Simulation summary

NiCu4Al5 (space group C2/m) was studied in DFT (r2SCAN), where its unscreened Drude plasma frequency ħω_p equals 6.61 eV, its minimum unscreened plasma energy over polarizations equals 5.70 eV, its lowest plasmon energy equals 16.35 eV, its solar energy absorption of an opaque layer equals 36 %, its visible light transmittance of a 10 nm film equals 25 % and its width of the photon-energy range with hyperbolic dispersion equals 0.00 eV.
In5Pb3 (space group P4/mmm) was studied in DFT (r2SCAN), where its unscreened Drude plasma frequency ħω_p equals 8.31 eV, its minimum unscreened plasma energy over polarizations equals 7.84 eV, its lowest plasmon energy equals 11.54 eV, its quasi-static Q_LSPR (−ε1/ε2) at 633 nm equals 1.5, its solar energy absorption of an opaque layer equals 14 % and its visible light transmittance of a 10 nm film equals 14 %.
Within DFT (r2SCAN), YScS (space group P3m1) is found to have an unscreened Drude plasma frequency ħω_p of 1.78 eV, a minimum unscreened plasma energy over polarizations of 1.12 eV, a lowest plasmon energy of 12.35 eV, a solar energy absorption of an opaque layer of 53 %, a visible light transmittance of a 10 nm film of 39 % and a width of the photon-energy range with hyperbolic dispersion of 0.00 eV.
Within DFT (r2SCAN), CaRhSb (space group Pnma) is found to have an unscreened Drude plasma frequency ħω_p of 3.65 eV, a minimum unscreened plasma energy over polarizations of 2.81 eV, a lowest plasmon energy of 15.29 eV, a solar energy absorption of an opaque layer of 47 %, a visible light transmittance of a 10 nm film of 48 % and a width of the photon-energy range with hyperbolic dispersion of 0.00 eV.
Within DFT (r2SCAN), Mg2InGe (space group P21/m) is found to have an unscreened Drude plasma frequency ħω_p of 5.18 eV, a minimum unscreened plasma energy over polarizations of 4.64 eV, a lowest plasmon energy of 12.93 eV, a solar energy absorption of an opaque layer of 35 %, a visible light transmittance of a 10 nm film of 10 % and a width of the photon-energy range with hyperbolic dispersion of 0.00 eV.
Within DFT (r2SCAN), Ca3Ag2Ge (space group P-3m1) is found to have an unscreened Drude plasma frequency ħω_p of 3.32 eV, a minimum unscreened plasma energy over polarizations of 3.15 eV, a lowest plasmon energy of 11.25 eV, a quasi-static Q_LSPR (−ε1/ε2) at 633 nm of 0.49, a solar energy absorption of an opaque layer of 39 % and a visible light transmittance of a 10 nm film of 40 %.
Within DFT (r2SCAN), Heusler Ru2MnGe is found to have an unscreened Drude plasma frequency ħω_p of 3.83 eV, a solar energy absorption of an opaque layer of 47 %, a visible light transmittance of a 10 nm film of 17 % and a mean ε2 over 800–2500 nm (interband only, no Drude term) of 20.
ScZr4Se8 (space group R-3m) was studied in DFT (r2SCAN), where its unscreened Drude plasma frequency ħω_p equals 3.39 eV, its minimum unscreened plasma energy over polarizations equals 2.28 eV, its lowest plasmon energy equals 1.27 eV, its spectral width of the transmission window above the plasmon equals 0.00 eV, its solar energy absorption of an opaque layer equals 64 % and its visible light transmittance of a 10 nm film equals 40 %.
Within DFT (r2SCAN), Np2Sb (space group P63/mmc) is found to have an unscreened Drude plasma frequency ħω_p of 2.40 eV, a minimum unscreened plasma energy over polarizations of 1.84 eV, a lowest plasmon energy of 15.76 eV, a solar energy absorption of an opaque layer of 45 %, a visible light transmittance of a 10 nm film of 18 % and a width of the photon-energy range with hyperbolic dispersion of 0.00 eV.
Within DFT (r2SCAN), Cu3Au2Al (space group Cmmm) is found to have an unscreened Drude plasma frequency ħω_p of 7.09 eV, a minimum unscreened plasma energy over polarizations of 6.78 eV, a quasi-static Q_LSPR (−ε1/ε2) at 633 nm of 2.4, a solar energy absorption of an opaque layer of 23 %, a visible light transmittance of a 10 nm film of 45 % and a width of the photon-energy range with hyperbolic dispersion of 0.00 eV.
Within DFT (r2SCAN), YAg2Al3 (space group P6/mmm) is found to have an unscreened Drude plasma frequency ħω_p of 4.39 eV, a minimum unscreened plasma energy over polarizations of 4.11 eV, a lowest plasmon energy of 12.81 eV, a solar energy absorption of an opaque layer of 42 %, a visible light transmittance of a 10 nm film of 15 % and a width of the photon-energy range with hyperbolic dispersion of 0.00 eV.
Sc3Te2S2 (space group C2/m) was studied in DFT (r2SCAN), where its unscreened Drude plasma frequency ħω_p equals 2.77 eV, its minimum unscreened plasma energy over polarizations equals 2.16 eV, its lowest plasmon energy equals 1.10 eV, its spectral width of the transmission window above the plasmon equals 0.07 eV, its solar energy absorption of an opaque layer equals 67 % and its visible light transmittance of a 10 nm film equals 48 %.
Within DFT (r2SCAN), La2PdGe (space group P21/m) is found to have an unscreened Drude plasma frequency ħω_p of 1.80 eV, a minimum unscreened plasma energy over polarizations of 1.33 eV, a lowest plasmon energy of 11.95 eV, a solar energy absorption of an opaque layer of 50 %, a visible light transmittance of a 10 nm film of 29 % and a width of the photon-energy range with hyperbolic dispersion of 0.00 eV.
Fe2Si (space group P-62m) was studied in DFT (r2SCAN), where its unscreened Drude plasma frequency ħω_p equals 3.07 eV, its minimum unscreened plasma energy over polarizations equals 2.91 eV, its lowest plasmon energy equals 21.43 eV, its quasi-static Q_LSPR (−ε1/ε2) at 633 nm equals 0.18, its solar energy absorption of an opaque layer equals 41 % and its visible light transmittance of a 10 nm film equals 20 %.
MoCrAl2B2 (space group Amm2) was studied in DFT (r2SCAN), where its unscreened Drude plasma frequency ħω_p equals 2.28 eV, its minimum unscreened plasma energy over polarizations equals 1.25 eV, its lowest plasmon energy equals 21.88 eV, its solar energy absorption of an opaque layer equals 52 %, its visible light transmittance of a 10 nm film equals 20 % and its width of the photon-energy range with hyperbolic dispersion equals 0.05 eV.
Within DFT (r2SCAN), MnCuZn2 (space group Fm-3m) is found to have an unscreened Drude plasma frequency ħω_p of 7.42 eV, a lowest plasmon energy of 13.68 eV, a quasi-static Q_LSPR (−ε1/ε2) at 633 nm of 1.3, a solar energy absorption of an opaque layer of 34 %, a visible light transmittance of a 10 nm film of 54 % and a mean ε2 over 800–2500 nm (interband only, no Drude term) of 10.
Within DFT (r2SCAN), Sc5MgIr4 (space group P4/mmm) is found to have an unscreened Drude plasma frequency ħω_p of 3.39 eV, a minimum unscreened plasma energy over polarizations of 3.31 eV, a lowest plasmon energy of 12.75 eV, a quasi-static Q_LSPR (−ε1/ε2) at 633 nm of 0.57, a solar energy absorption of an opaque layer of 40 % and a visible light transmittance of a 10 nm film of 38 %.
Within DFT (r2SCAN), ZnPt2O6 (space group P-31m) is found to have an unscreened Drude plasma frequency ħω_p of 1.59 eV, a minimum unscreened plasma energy over polarizations of 1.36 eV, a lowest plasmon energy of 1.19 eV, a spectral width of the transmission window above the plasmon of 0.00 eV, a solar energy absorption of an opaque layer of 73 % and a visible light transmittance of a 10 nm film of 74 %.
Hf3NiRh2Ga2Al (space group Amm2) was studied in DFT (r2SCAN), where its unscreened Drude plasma frequency ħω_p equals 3.06 eV, its minimum unscreened plasma energy over polarizations equals 1.67 eV, its lowest plasmon energy equals 17.48 eV, its solar energy absorption of an opaque layer equals 46 %, its visible light transmittance of a 10 nm film equals 20 % and its width of the photon-energy range with hyperbolic dispersion equals 0.16 eV.
TaNi4Ga3 (space group R-3m) was studied in DFT (r2SCAN), where its unscreened Drude plasma frequency ħω_p equals 4.13 eV, its lowest plasmon energy equals 16.31 eV, its solar energy absorption of an opaque layer equals 46 %, its visible light transmittance of a 10 nm film equals 25 %, its width of the photon-energy range with hyperbolic dispersion equals 0.00 eV and its mean ε2 over 800–2500 nm (interband only, no Drude term) equals 27.
Within DFT (r2SCAN), Zr2NiP (space group Amm2) is found to have an unscreened Drude plasma frequency ħω_p of 3.25 eV, a minimum unscreened plasma energy over polarizations of 2.50 eV, a lowest plasmon energy of 17.87 eV, a solar energy absorption of an opaque layer of 47 %, a visible light transmittance of a 10 nm film of 22 % and a width of the photon-energy range with hyperbolic dispersion of 0.00 eV.
Within DFT (r2SCAN), nickel (space group I4/mmm) is found to have an unscreened Drude plasma frequency ħω_p of 7.76 eV, a minimum unscreened plasma energy over polarizations of 7.44 eV, a lowest plasmon energy of 5.00 eV, a spectral width of the transmission window above the plasmon of 0.00 eV, a quasi-static Q_LSPR (−ε1/ε2) at 633 nm of 0.66 and a solar energy absorption of an opaque layer of 26 %. In experiments on Ni (Fm-3m), the plasma energy is 4.88 eV (Drude fit by eye to infrared optical constants).
Within DFT (r2SCAN), Ca2LaIr2 (space group Immm) is found to have an unscreened Drude plasma frequency ħω_p of 3.59 eV, a minimum unscreened plasma energy over polarizations of 2.68 eV, a lowest plasmon energy of 11.71 eV, a solar energy absorption of an opaque layer of 49 %, a visible light transmittance of a 10 nm film of 28 % and a width of the photon-energy range with hyperbolic dispersion of 0.00 eV.
Pd2AsSe3 (space group C2/m) was studied in DFT (r2SCAN), where its unscreened Drude plasma frequency ħω_p equals 3.34 eV, its minimum unscreened plasma energy over polarizations equals 2.52 eV, its lowest plasmon energy equals 19.75 eV, its quasi-static Q_LSPR (−ε1/ε2) at 633 nm equals 0.37, its solar energy absorption of an opaque layer equals 35 % and its visible light transmittance of a 10 nm film equals 18 %.
Within r2SCAN+rVV10, CaSnBi (space group Cmcm) is found to have an unscreened Drude plasma frequency ħω_p of 5.78 eV, a minimum unscreened plasma energy over polarizations of 5.27 eV, a lowest plasmon energy of 13.09 eV, a quasi-static Q_LSPR (−ε1/ε2) at 633 nm of 0.68, a solar energy absorption of an opaque layer of 29 % and a visible light transmittance of a 10 nm film of 24 %.
Hf3Rh5 (space group Cmmm) was studied in DFT (r2SCAN), where its unscreened Drude plasma frequency ħω_p equals 3.42 eV, its minimum unscreened plasma energy over polarizations equals 3.30 eV, its lowest plasmon energy equals 10.79 eV, its solar energy absorption of an opaque layer equals 44 %, its visible light transmittance of a 10 nm film equals 23 % and its width of the photon-energy range with hyperbolic dispersion equals 0.00 eV.